Simulation summary

KCdFCl2 (P21/m) by HISS -> computed widest gap near the Fermi level 6.051 eV, computed gap between filled and empty levels 6.051 eV
InSiTe₃ (P3̄1m) by r²SCAN0 -> computed widest gap near the Fermi level 1.925 eV, computed gap between filled and empty levels 1.925 eV
CdZnSeTe (R3m), neutral Zn-on-Te antisite defect, calculated in a cell of 28 atoms by HSE06 -> computed widest gap near the Fermi level 0.746 eV, computed gap between filled and empty levels 0.746 eV
cooperite (platinous sulfide), Cd substitutional on Pt, 1 out of 16 by BEEF-vdW -> computed widest gap near the Fermi level 0.419 eV, computed gap between filled and empty levels 0.419 eV [experimental value: undoped PtS (P42/mmc): optical gap 0.8 eV (300 K, direct)]
delafossite LaCuO₂ (R3̄m) by DD-RSH-CAM -> computed widest gap near the Fermi level 4.780 eV, computed gap between filled and empty levels 4.780 eV
ilmenite-type calcium metastannate, Ga substitutional on Sn, Ga doping level: 12.5% by revTPSS -> computed widest gap near the Fermi level 3.241 eV, computed gap between filled and empty levels 0.000 eV [experimental value: undoped CaSnO3 (R-3): band gap 4.4 eV (powder, optical absorption)]
Cd₅SSe₃Te (Cm) by N12-SX -> computed widest gap near the Fermi level 0.835 eV, computed gap between filled and empty levels 0.835 eV
AlSiP₃ (Pnma), Sb substitutional on P (2-fold site), 1 out of 24 by HSE06 -> computed widest gap near the Fermi level 0.703 eV, computed gap between filled and empty levels 0.703 eV
indium orthovanadate-V, Ti substitutional on In, 1 out of 4 by PBE0 -> computed widest gap near the Fermi level 2.875 eV, computed gap between filled and empty levels 2.875 eV, net spin moment of the cell 1 μB, largest spin moment on one atom 0.811 μB
Cd3Zn2S3Se2 (Imm2), neutral Cd vacancy (next to 2 S and 2 Se), 30-atom cell by HSE06 -> computed widest gap near the Fermi level 1.963 eV, computed gap between filled and empty levels 1.963 eV